Measurements on NaErSe2 (NaFeO2 type, R-3m, hexagonal axes, Z = 3) yield a unit cell volume of 301.5 Å³.
Measurements on Si2Ni5P3 (Pbca, Z = 8, diffraction) yield a unit cell volume of 1000 Å³.
By experiment, one obtains for Ni2HfAl (Cu2MnAl type, Fm-3m, Z = 4) a unit cell volume of 224.9 Å³.
By experiment, one obtains for PrO2 (Fm-3m, 12 atoms per cell, diffraction) a unit cell volume of 156.9 Å³.
By experiment, one obtains for BaNaB9O15 (R3c, hexagonal axes, 156 atoms per cell, diffraction) a unit cell volume of 1854 Å³.
By experiment, one obtains for Ti2InN (hexagonal, P63/mmc, 8 atoms per cell) a unit cell volume of 114 Å³.
By experiment, one obtains for Fe2CoGe (F-43m, 16 atoms per cell, polycrystal, 295 K, X-ray diffraction) a unit cell volume of 193.1 Å³.
By experiment, one obtains for Ti3Ir (Pm-3n, 8 atoms per cell, diffraction) a unit cell volume of 125.7 Å³.
By experiment, one obtains for LiBeH4NF4 (Pca21, Z = 4, diffraction) a unit cell volume of 411.4 Å³.
By experiment, one obtains for Ho2Si2O7 (P-1, 44 atoms per cell, diffraction) a unit cell volume of 524 Å³.
By experiment, one obtains for PaO (Fm-3m, 8 atoms per cell, diffraction) a unit cell volume of 122.1 Å³.
By experiment, one obtains for Li5ReO6 (P3112, 36 atoms per cell) a unit cell volume of 310.3 Å³.
By experiment, one obtains for CaIr3Si7 (rhombohedral ScRh3Si7 type, R-3c, hexagonal axes, 66 atoms per cell, single crystal, 100 K, single-crystal synchrotron XRD) a unit cell volume of 995.2 Å³.
By experiment, one obtains for NiH4SeO5 (P21/c, 44 atoms per cell, diffraction) a unit cell volume of 418.5 Å³.
By experiment, one obtains for K2CuPbN6O12 (Fm-3, 88 atoms per cell, diffraction) a unit cell volume of 1215 Å³.
By experiment, one obtains for ZnBaCe2S5 (tetragonal, I4/mcm, Z = 4) a unit cell volume of 854.6 Å³.
Measurements on LiPF6 (rhombohedral, hexagonal axes, R-3, hexagonal axes, Z = 3) yield a unit cell volume of 266.5 Å³.
By experiment, one obtains for Co2MnSi (Fm-3m, 16 atoms per cell) a unit cell volume of 179.9 Å³.
Measurements on KTaGe3O9 (P-6c2, 28 atoms per cell, diffraction) yield a unit cell volume of 427 Å³.
By experiment, one obtains for H9C6INClO (P21/c, Z = 4, 200 K, diffraction) a unit cell volume of 891.4 Å³.
Measurements on K3V5O14 (P31m, Z = 1) yield a unit cell volume of 325.7 Å³.
By experiment, one obtains for CeIn4Au2 (Pnma, Z = 4, 293 K, diffraction) a unit cell volume of 637.8 Å³.
Measurements on Er3Cu4Sn4 (Immm, 22 atoms per cell, powder diffraction) yield a unit cell volume of 441.6 Å³.
By experiment, one obtains for Ca5(PO4)3F (fluorapatite, P63/m, Z = 2, natural, X-ray diffraction) a unit cell volume of 525.3 Å³.
Measurements on Sr3Co2O6 (R-3c, hexagonal axes, Z = 6, synchrotron X-ray powder diffraction) yield a unit cell volume of 856 Å³.
By experiment, one obtains for K2MgF4 (tetragonal, I4/mmm, 14 atoms per cell) a unit cell volume of 208.1 Å³.
Measurements on ZnS (wurtzite, P63mc, Z = 2) yield a unit cell volume of 78.83 Å³.
By experiment, one obtains for Ca2GeO4 (Ruddlesden-Popper n=1, octahedrally rotated, I41/acd, Z = 8, 24 K, synchrotron powder XRD) a unit cell volume of 649.4 Å³.
Measurements on PrCoGe (P4/nmm, Z = 2, diffraction) yield a unit cell volume of 118 Å³.
Measurements on Tm (P63/mmc, 2 atoms per cell, diffraction) yield a unit cell volume of 60.55 Å³.
Measurements on Gd2Sn2O7 (Fd-3m, Z = 8, powder X-ray diffraction) yield a unit cell volume of 1144 Å³.
By experiment, one obtains for La3HfBi5 (P63/mcm, Z = 2, 293 K, X-ray powder diffraction) a unit cell volume of 535.9 Å³.